DFT results

## barium rhodium silicide BaRh₂Si₉ (#15), n-type carriers
r2SCAN + spin-orbit coupling results
remark: The undoped crystal's own electrons and holes change the coefficient by 10 μV/K or more up to 10¹⁹ per cm³ at 300 K, up to 10²⁰ at 600 K and up to 10²⁰ at 900 K, and the second set's often at heavier doping and lower temperature too. Those values, of which some even have their sign reversed, hang on the gap, and on giving electrons and holes the same relaxation time. HSE06 gives these bands a gap of 0.33 eV
Seebeck coefficient S at T = 600 K and doping concentration 1e+18 cm⁻³: 90 uV/K
Seebeck coefficient S at T = 600 K and doping concentration 1e+19 cm⁻³: 48 uV/K
Seebeck coefficient S at T = 600 K and doping concentration 1e+20 cm⁻³: -149 uV/K
Seebeck coefficient S at T = 600 K and doping concentration 1e+21 cm⁻³: -47 uV/K

## Ba2 Ge2 Te5 (#33), N_{Te} center, site 4a at 0.06 0.68 0.95, in the growth that favours it most
r2SCAN+rVV10 with HSE06 band edges results
formation energy with the Fermi level at midgap: 2.55 eV

## copper barium tin sulfide (BaCu₂SnS₄) (#152), (101̄1)-oriented surface, terminated by half a plane of Ba, with S beneath, from the bulk band edges
r²SCAN results
conduction band minimum below the vacuum level: 3.05 eV
expt.: BaCu2SnS4 (P3121): surface electron affinity = 3.28 eV (film, UPS and inverse photoemission)

## Be1 Ge1 Sb2 (#122)
perturbation theory (r2SCAN) results
ion-clamped dielectric constant passed to AMSET: 14.2